First-principles data

At the r2SCAN with HSE06 band edges level, an aluminum dopant on a carbon site (Al_{C}) in Mg2B24C (space group #118) (in the growth that favours it most) (remark: further charges may be stable) shows an E_f(q = +3, EF = E_VBM) of 4.34 eV, an E_f(q = +2, EF = E_VBM) of 4.57 eV, an E_f(q = +1, EF = E_VBM) of 4.76 eV, an E_f(q = 0, EF = E_VBM) of 5.80 eV and an E_f(q = -1, EF = E_VBM) of 7.54 eV.
According to r²SCAN, Sc6PS5 (space group #12) has a shear elastic modulus of 61.5 GPa, a Young's modulus of 153 GPa, a Poisson ratio of 0.25, a mass per unit volume of 3.56 g/cm3, an inverse volume compressibility of 101 GPa and a universal elastic anisotropy index of 0.83.
According to r²SCAN, aluminum monoxycarbide (space group #166) (+0.75% biaxial strain in the (10-10) plane) has a lowest optical phonon frequency at Γ (imaginary shown as negative) of 153.6 cm⁻¹, an orientation-averaged phonon thermal conductivity at room temperature of 13.15 W m-1 K-1, a basal-plane (⊥ c) lattice thermal conductivity at room temperature of 13.91 W m-1 K-1, a c-axis lattice thermal conductivity at room temperature of 11.62 W m-1 K-1 and an average lattice thermal conductivity of the isotopically pure crystal at room temperature of 13.16 W m-1 K-1.
According to r²SCAN, Al5PdIrSr (space group #44) has a main component Vzz of the EFG tensor at Sr of 7.24 ×10²¹ V/m², a strontium electric field gradient (EFG) asymmetry parameter of 0.18, an absolute value of the nuclear quadrupole coupling constant of strontium of 53.4 MHz, a highest pure quadrupole resonance frequency of strontium of 8.88 MHz, a main component Vzz of the EFG tensor at Pd of 1.34 ×10²¹ V/m² and a palladium electric field gradient (EFG) asymmetry parameter of 0.19.
According to r2SCAN shifted to the HSE06 gap, Pb2HfTiO6 (space group I4mm) has a static index of refraction (electronic only) of 2.38, an optical dielectric constant of 5.67, a RI at 589 nm of 2.47, a static electronic birefringence of 0.008, a birefringence at 589 nm of 0.011 and a Vd of 21.
At the r2SCAN+rVV10 with HSE06 band edges level, Sr2Nb2O7 (010) [Cmc21] on Mg2Ge (110) [Fm-3m] shows a valence band offset of Sr2Nb2O7 with respect to Mg2Ge of -3.79 eV and a conduction band offset of Sr2Nb2O7 with respect to Mg2Ge of -0.154 eV.
At the r²SCAN level, potassium stannate trihydrate (space group #148) shows a high-frequency edge of the phonon DOS of 3566 cm⁻¹, an ωLO,max at Γ of 3566 cm⁻¹, an average phonon frequency of 863 cm⁻¹, a Debye temperature θD from the average phonon frequency of 1655 K, a largest frequency gap in the phonon band structure of 2347 cm⁻¹ and a zero-point vibrational energy (ZPVE) of 160.4 meV/atom.
According to r²SCAN, magnesium oxide (space group #156) (+1.2% shear strain between [1-100] and [11-20]) has a mean nearest-neighbour distance of 1.972 angstrom, a shortest O nearest-neighbour distance of 1.969 angstrom and a longest O–X distance (X = first-shell neighbor) of 1.995 angstrom.
According to r²SCAN, Ga2Mn3TiC2 (space group #156) has an average volume per atom of 11.8 Å^3/atom.
At the WC level, B2 TiCu shows a formation enthalpy of -0.06 eV atom⁻¹. Measurements on TiCu (P4/nmm) find a formation enthalpy of -0.0995 eV/atom (powder, high-temperature calorimetry).
According to r2SCAN+U, WVZn2O6 (space group #14) has an absolute value of the nuclear quadrupole coupling constant of vanadium of 7.44 MHz, a highest pure quadrupole resonance frequency of vanadium of 1.48 MHz, a main component Vzz of the EFG tensor at W of 15.9 ×10²¹ V/m² and a tungsten electric field gradient (EFG) asymmetry parameter of 0.59.
According to r²SCAN, the Mg 2p core level of normal spinel magnesium aluminate (reference: magnesium, in space group 194) has a core-electron binding energy (CEBE) measured from the VB top of 47.26 eV, a core-level shift of -2.24 eV, an initial-state CLS of -4.77 eV and a final-state screening contribution to the chemical shift of 2.53 eV.
At the r2SCAN+rVV10 level, Sr2PtAl (space group R3m) shows a volume-normalised absorption cross-section of a small spherical particle in water over 400–700 nm of 46 μm²/μm³ and a volume-normalised absorption cross-section of a small spherical particle in water over 700–1350 nm of 10 μm²/μm³.
At the r²SCAN level, In4Rb (space group #139) shows a ρλ product along the least favorable axis of 58.1 ×10⁻¹⁶ Ω m².
According to r²SCAN, a random alloy of ZnGe0.75Si0.25As2 (space group I-42d) has an average volume per atom of 22.3 Å^3/atom.
According to r²SCAN, Na4SrCl6 (space group Cmcm) has a mean Bader charge on sodium atoms of 0.88 e, a mean Bader charge on strontium atoms of 1.64 e and a mean Bader charge on chlorine atoms of -0.86 e.
At the r²SCAN level, Rh2PaGd (space group #11) shows a number of 5d electrons per gadolinium atom in filled states of 2.0, an occupied Gd 5d band centre relative to EF of -2.09 eV, a number of 4f electrons per gadolinium atom in filled states of 7.0, an occupied Gd 4f band centre relative to EF of -5.24 eV, a number of 6d electrons per protactinium atom in filled states of 3.0 and an occupied Pa 6d band centre relative to EF of -3.02 eV.
At the PBEsol level, GaAl3N4 (space group #115) (remark: doubtful) shows a direction-averaged hole mass mh (harmonic mean) of 0.641 mₑ.
At the r²SCAN level, Ti2AlC deposited on Ge (001) shows an interfacial energy γ of 0.02 J/m2.
According to r2SCAN+rVV10, amorphous Te42Ge40Se18 (remark: a learned potential made the glass) has an electronic contribution to the dielectric constant of 14.7 and an εs of 28.9.
According to r2SCAN+D3, Reuss's bound, as under hydrostatic pressure, Na2Mg(CO3)2 (space group R-3) has an incompressibility of 78 GPa. When it is measured, the bulk modulus is 68.6 GPa (single crystal, synchrotron single-crystal XRD in a diamond-anvil cell).
According to r²SCAN, Ta4Ca5O15 (space group #165) (at 600 K) has a lattice thermal conductivity κL of 2.1 W m-1 K-1, a kL (no isotope scattering) of 2.1 W m-1 K-1, a lattice thermal conductivity at a crystallite size of 100 nm of 2.0 W m-1 K-1, a lattice thermal diffusivity of 0.68 mm²/s, a volumetric heat capacity at constant volume of 3.10 MJ/(m³ K) and a heat-capacity-weighted phonon–phonon linewidth in per cent of frequency of 6.5.
At the r²SCAN level, Ba2BN2F (space group #62) shows an energy separation between the two highest valence bands of 0.00 eV.
At the r²SCAN level, Bi3In12Ag (space group #123) shows a number of 4d electrons per silver atom in filled states of 9.8, an occupied Ag 4d band centre relative to EF of -5.01 eV, a number of 5s electrons per indium atom in filled states of 1.3, an occupied In 5s band centre relative to EF of -4.65 eV, a number of 5p electrons per indium atom in filled states of 1.7 and an occupied In 5p band centre relative to EF of -3.49 eV.
According to r2SCAN+U+rVV10, FeKCsBr4 (space group #2) has an energy separation to the next valence band of the same spin of 0.00 eV.
At the r²SCAN level, Au3BiO6 (space group #12) (at 600 K) shows a lattice thermal conductivity along the a axis of 1.8 W m-1 K-1, a phonon thermal conductivity along b of 2.6 W m-1 K-1 and a c-axis lattice thermal conductivity of 1.2 W m-1 K-1.
At the r²SCAN level, TaSi2 deposited on 3C-SiC (001) shows an interfacial energy γ of 2.93 J/m2.
At the r²SCAN level, Ti4C2AsP (space group #187) shows a C11 of 261 GPa, a C12 of 139 GPa, a C13 of 142 GPa, a C33 of 335 GPa and a C44 of 165 GPa.
At the r2SCANh level, marcasite chromium diantimonide (remark: in its own antiferromagnetic order) shows a net magnetic moment μ of 0.00 μ_B/atom. Measurements on CrSb2 (I4/mcm) find a saturation moment per atom of 0.4 μB (saturation moment).
According to the study of a defect (r2SCAN, along one configuration coordinate), O on S's site in Mg3HgS4 (space group P-43m) has a full width at half maximum of the defect emission at room temperature of 0.49 eV and a Huang-Rhys factor of the defect of 32.4.
At the r2SCAN+rVV10 level, Ag2LaKSb2 (space group #164) shows a computed band-gap energy of 0.13 eV.
At the Boltzmann equation in the hybrid HSE06 level, V3Bi5O15 (space group #1) (temperature: 300) shows an average lattice thermal conductivity at room temperature from the Boltzmann transport equation (HSE06) of 1.06 W m-1 K-1, a lowest directional lattice thermal conductivity at room temperature from the Boltzmann transport equation with HSE06 of 0.81 W m-1 K-1, a max-to-min anisotropy ratio of the phonon thermal conductivity at room temperature from HSE06 BTE calculations of 1.76, a mean fractional phonon linewidth ⟨Γ/ω⟩ at room temperature from HSE06 of 4.6 % and a fraction of the lattice thermal conductivity due to wave-like tunneling at room temperature with the HSE06 hybrid functional of 44 %.